{"formula": "W2Ba3O9", "sg": "R-3m, No. 166", "case": "at 3 GPa", "xc": "DFT-PBEsol", "V/N [Å^3/atom]": 13.6, "experiment": "W2Ba3O9 (R-3c) at ambient pressure: volume = 14.80 Å³/atom (diffraction)"}
{"formula": "Bi2RhCoZr2", "sg": "Pm, No. 6", "xc": "DFT (r2SCAN)", "zirconium 4d occupation number per atom": 3.0, "occupied Zr 4d band centre relative to the VBM [eV]": -2.03, "cobalt 3d occupation number per atom": 8.1, "occupied Co 3d band centre relative to the VBM [eV]": -1.27, "rhodium 4d occupation number per atom": 8.4, "occupied Rh 4d band centre relative to the VBM [eV]": -2.63}
{"formula": "BaPbHgO2I2", "sg": "Cm", "xc": "r²SCAN+rVV10", "calculated band-gap energy [eV]": 2.80}
{"formula": "NaSr2AcF8", "sg": "Pmmm", "xc": "r²SCAN shifted to the HSE06 gap", "refractive index along the a axis at 589 nm": 1.46, "refractive index along the b axis at 589 nm": 1.47, "n (E ∥ c, λ = 589 nm)": 1.47}
{"formula": "Ca3Al2N4", "sg": "C2/c", "case": "N on Al's site, in the growth that favours it most", "xc": "r²SCAN with HSE06 band edges", "formation energy ΔEf with the Fermi level at the center of the bandgap [eV]": 5.28}
{"formula": "Al3EuPb2O8", "sg": "Pn-3m, No. 224", "xc": "DFT (r2SCAN)", "energy above the convex hull [meV per atom]": 16, "cohesive energy per atom [eV per atom]": 5.65, "density [g/cc]": 6.02, "SOC-corrected formation energy [eV per atom]": -2.664}
{"formula": "rhombohedral barium titanate", "sg": "R3m, No. 160", "case": "copper-on-titanium substitution", "xc": "r²SCAN with HSE06 band edges", "remark": "further charges may be stable", "full width at half maximum of the emission band at 300 K for electron capture at charge -1 [eV]": 0.58}
{"formula": "In5TaTi6", "sg": "Cmmm, No. 65", "xc": "DFT (r2SCAN)", "magnitude of ms(Ti) with SOC [μB]": 0.65, "magnitude of ms(Ta) with SOC [μB]": 0.32}